Measurements on WCl4 (C2/m) find a = 11.782, b = 6.475, c = 8.062 Å (single crystal, single-crystal X-ray diffraction, on the paper's own axes). Within DFT-LDA, tungsten(IV) chloride (C2/m, No. 12) is found to have a length of lattice vector a of 11.347 angstrom, a cell parameter along the b axis of 6.343 angstrom, a cell parameter along the c axis of 7.942 angstrom and a β angle of 131.65 degrees.
Measurements on NbSe2 (P63/mmc) find a = 3.445 Å (powder X-ray diffraction). 2H-niobium(IV) selenide (P6₃/mmc, No. 194) was studied in r2SCAN+rVV10, where its length of lattice vector a equals 3.463 angstrom and its cell parameter along the c axis equals 12.99 angstrom.
Within r²SCAN, a Mn dopant on a Rh site in Ir3 Rh2 (I4/mmm, No. 139) (substitution level 1/10) is found to have a length of lattice vector a of 2.704 angstrom, a cell parameter along the c axis of 19.16 angstrom, an average nearest-neighbor distance at the 12-coordinate dopant site of 2.710 angstrom and a change in cell volume per atom of -0.034 %.
Within r²SCAN, a Cu dopant on a Ni site (5-fold site) in As4 Co1 Ni3 Y2 (C222, No. 21) (substitution level 1/9) is found to have a length of lattice vector a of 5.793 angstrom, a cell parameter along the b axis of 5.805 angstrom, a cell parameter along the c axis of 9.531 angstrom, an average nearest-neighbor distance at the 5-coordinate dopant site of 2.418 angstrom and a change in cell volume per atom of 0.748 %.
Measurements on CoSb3 (Im-3) find a = 9.039 Å (skutterudite, 298 K). Within r2SCAN+D4, cobalt triantimonide (Im-3, No. 204) is found to have a length of lattice vector a of 9.020 angstrom.
Within r²SCAN, MgCdS2 (P-4m2) is found to have a length of lattice vector a of 4.086 angstrom and a cell parameter along the c axis of 5.743 angstrom.
Within GGA-PBEsol, Au1 Co1 Na2 O4 (Pm, No. 6) (under 6 GPa pressure) is found to have a length of lattice vector a of 3.194 angstrom, a cell parameter along the b axis of 5.616 angstrom, a cell parameter along the c axis of 5.675 angstrom, a density of 6.225 g cm⁻³, an average nearest-neighbor distance of 1.952 angstrom and a minimum distance from Au to its nearest neighbors of 1.972 angstrom.
F6 In1 Tl1 (R-3, No. 148) was studied in HSE, where its length of lattice vector a equals 5.570 angstrom, its cell parameter along the c axis equals 14.81 angstrom, its density equals 5.423 g cm⁻³ and its average nearest-neighbor distance equals 2.093 angstrom.
Within HSE, NaLiTa2O6 (R3) (R3 order with 46% unlike pairs) is found to have a length of lattice vector a of 5.284 angstrom, a cell parameter along the c axis of 15.05 angstrom, a density of 6.679 g cm⁻³ and an average nearest-neighbor distance of 1.980 angstrom.
LaPdNiGe2 (P4/nmm) was studied in r²SCAN, where its length of lattice vector a equals 4.269 angstrom, its cell parameter along the c axis equals 9.906 angstrom, its density equals 8.264 g cm⁻³, its average nearest-neighbor distance equals 2.593 angstrom and its shortest interatomic distance equals 2.391 angstrom.
Mn1 Nb1 Ta1 (Imma, No. 74) (ferromagnetic order) was studied in GGA-PBEsol, where its length of lattice vector a equals 5.126 angstrom, its cell parameter along the b axis equals 5.261 angstrom, its cell parameter along the c axis equals 6.892 angstrom, its density equals 11.75 g cm⁻³ and its average nearest-neighbor distance equals 2.623 angstrom.
Ti8C2N3 (C2/m) (+1.5% biaxial strain in the (001) plane) was studied in r²SCAN, where its length of lattice vector a equals 10.65 angstrom, its cell parameter along the b axis equals 6.141 angstrom, its cell parameter along the c axis equals 5.150 angstrom, its density equals 4.725 g cm⁻³, its average nearest-neighbor distance equals 2.099 angstrom and its minimum distance from N to its nearest neighbors equals 2.090 angstrom.
Au6 Pd1 (P4/mmm, No. 123) was studied in r²SCAN, where its length of lattice vector a equals 3.994 angstrom and its cell parameter along the c axis equals 8.094 angstrom.
When SiC (15R, R3m) at ambient pressure is measured, a = 3.079, c = 37.78 Å and the density is 3.21 g/cm³. Within r²SCAN, 15R-carborundum (R3m, No. 160) (under 15 GPa pressure) is found to have a length of lattice vector a of 3.019 angstrom, a cell parameter along the c axis of 37.03 angstrom, a density of 3.417 g cm⁻³, an average nearest-neighbor distance of 1.848 angstrom, a minimum distance from Si to its nearest neighbors of 1.847 angstrom and a largest Si–ligand distance in the first coordination shell of 1.856 angstrom.
Experimentally, SrMoO4 (I41/a) has a = 5.396, c = 12.023 Å (scheelite, 303 K, X-ray powder diffraction) and a density of 4.662 g/cm³ (298 K). scheelite-type SrMoO4 (I41/a) was studied in r²SCAN, where its length of lattice vector a equals 5.411 angstrom, its cell parameter along the c axis equals 11.98 angstrom, its density equals 4.686 g cm⁻³, its average nearest-neighbor distance equals 1.909 angstrom, its minimum distance from Mo to its nearest neighbors equals 1.774 angstrom and its largest Mo–ligand distance in the first coordination shell equals 1.774 angstrom.
In experiments on PtGe (Pnma), a = 5.75, b = 3.72, c = 6.11 Å (powder, X-ray diffraction, on the paper's own axes). Within HSEsol, orthorhombic platinum monogermanide is found to have a length of lattice vector a of 5.732 angstrom, a cell parameter along the b axis of 3.650 angstrom and a cell parameter along the c axis of 6.068 angstrom.
Ag15 Al8 Hg1 (C2/m, No. 12) was studied in r²SCAN, where its length of lattice vector a equals 10.02 angstrom and its cell parameter along the c axis equals 7.717 angstrom.
In the lab, FePd3 (Pm-3m) shows a = 3.848 Å (L1_2). Within GGA-PBE, L12 FePd₃ is found to have a length of lattice vector a of 3.890 angstrom.
Within r²SCAN, Ge1 Pb1 Si1 (P-3m1, No. 164) (biaxial ε∥ = -2.4%, (0001) plane) is found to have a length of lattice vector a of 3.700 angstrom, a cell parameter along the c axis of 13.41 angstrom, a density of 6.431 g cm⁻³, an average nearest-neighbor distance of 2.500 angstrom, a minimum distance from Pb to its nearest neighbors of 2.802 angstrom and a largest Pb–ligand distance in the first coordination shell of 2.802 angstrom.
In experiments on Cu2CdSiS4 (Pmn21), a = 7.609, b = 6.481, c = 6.249 Å (single crystal, 296 K, single-crystal XRD, on the paper's own axes). wurtz-stannite Cu₂CdSiS₄ was studied in optB86b-vdW, where its length of lattice vector a equals 7.618 angstrom, its cell parameter along the b axis equals 6.444 angstrom and its cell parameter along the c axis equals 6.255 angstrom.
Within GGA-PBEsol, Co1 Mn3 Ni4 (P4/mmm, No. 123) (biaxial ε∥ = +1.5%, (001) plane) is found to have a length of lattice vector a of 2.461 angstrom, a cell parameter along the c axis of 14.09 angstrom, a density of 8.924 g cm⁻³, an average nearest-neighbor distance of 2.461 angstrom, a minimum distance from Co to its nearest neighbors of 2.461 angstrom and a largest Co–ligand distance in the first coordination shell of 2.464 angstrom.
Fe1 Ge3 K2 Se8 (P2₁, No. 4) was studied in rev-vdW-DF2, where its length of lattice vector a equals 7.422 angstrom, its cell parameter along the b axis equals 12.193 angstrom, its cell parameter along the c axis equals 17.614 angstrom and its β angle equals 96.61 degrees.
Ti4NbW3Cu4 (P-1) (at 2.5 GPa) was studied in r²SCAN, where its length of lattice vector a equals 6.299 angstrom, its cell parameter along the b axis equals 6.301 angstrom, its cell parameter along the c axis equals 9.363 angstrom, its density equals 10.34 g cm⁻³, its average nearest-neighbor distance equals 2.627 angstrom and its minimum distance from Nb to its nearest neighbors equals 2.710 angstrom.
In experiments on Ti (P63/mmc), a = 2.95, c = 4.684 Å (α, hP2, 298 K) and the density is 4.5 g/cm³ (wire). alpha-titanium was studied in r²SCAN, where its length of lattice vector a equals 2.936 angstrom, its cell parameter along the c axis equals 4.634 angstrom, its density equals 4.594 g cm⁻³, its average nearest-neighbor distance equals 2.871 angstrom and its average distance between Ti and its 12 nearest neighbours equals 2.904 angstrom.
Fe7 Pt6 (R-3m, No. 166) was studied in GGA-PBEsol, where its length of lattice vector a equals 4.755 angstrom, its cell parameter along the c axis equals 25.96 angstrom, its density equals 15.30 g cm⁻³, its average nearest-neighbor distance equals 2.498 angstrom and its shortest interatomic distance equals 2.365 angstrom.
In the lab, Nb3Ge (Pm-3n) shows a = 5.17 Å (A15, prepared from the melt, probably Ge-deficient). A15 Nb3Ge (Pm-3n) was studied in r2SCAN0, where its length of lattice vector a equals 5.122 angstrom.
A Fe dopant on a Co site in Al8 Co1 Cu1 Ru6 (P4/mmm, No. 123) (substitution level 1/4) was studied in GGA-PBEsol, where its length of lattice vector a equals 4.175 angstrom, its cell parameter along the c axis equals 11.90 angstrom, its average nearest-neighbor distance at the 8-coordinate dopant site equals 2.600 angstrom and its change in cell volume per atom equals 0.229 %.
A Sb dopant on a P site in Au1 Li1 P2 (C2/m, No. 12) (8.33% Sb substitution) was studied in HSE, where its length of lattice vector a equals 9.296 angstrom, its cell parameter along the b axis equals 3.322 angstrom, its cell parameter along the c axis equals 5.725 angstrom, its average nearest-neighbor distance at the 6-coordinate dopant site equals 2.716 angstrom and its change in cell volume per atom equals 2.771 %.
As measured, GdAs (Fm-3m) has a = 5.864 Å. Within optB86b-vdW, B1 gadolinium monoarsenide is found to have a length of lattice vector a of 5.851 angstrom.
When MnPSe3 (R-3) is measured, a = 6.38 Å. Within r²SCAN, manganese selenophosphate (R-3, No. 148) is found to have a length of lattice vector a of 6.387 angstrom and a cell parameter along the c axis of 20.963 angstrom.
Within HSE, HgZn3S4 (Cm) (at 2 GPa) is found to have a length of lattice vector a of 14.41 angstrom, a cell parameter along the b axis of 3.870 angstrom, a cell parameter along the c axis of 6.733 angstrom, a density of 5.239 g cm⁻³, an average nearest-neighbor distance of 2.353 angstrom and a minimum distance from Hg to its nearest neighbors of 2.487 angstrom.
Measurements on unstrained AgInTe2 (chalcopyrite, I-42d) find a density of 6.12 g/cm³ (X-ray). AgInTe2 (I-42m) (+1% biaxial strain in the (110) plane) was studied in r²SCAN, where its length of lattice vector a equals 6.389 angstrom, its cell parameter along the c axis equals 14.01 angstrom, its density equals 5.551 g cm⁻³, its average nearest-neighbor distance equals 2.687 angstrom, its minimum distance from In to its nearest neighbors equals 2.859 angstrom and its largest In–ligand distance in the first coordination shell equals 2.868 angstrom.